[LDA+U] γ-nickel orthosilicate, biaxial ε_∥ = +1.5%, (111) plane: largest on-site spin moment = 1.755 μ_B; vs measured: Ni2SiO4 (Pnma): ordered moment = 2.08 μB (for Ni, the larger of two sites' moments, at 2 K, by neutron diffraction, on a powder)